Crystal; Space group; Theory; Magnetic moment [μB per atom]; lab value
KInCl2; Cmcm; r2SCAN+rVV10; 0.00; -
La2CoMnO6; P21/m; DFT (r2SCAN); 0.50; La2CoMnO6 (P21/c): saturation moment per atom 0.568 μB (powder, 5 K, vibrating-sample magnetometry at 5 T)
h-ZrRuP; P-62m; DFT (r2SCAN); 0.00; -
strontium metatantalate; P4/mmm; DFT (r2SCAN); 0.00; -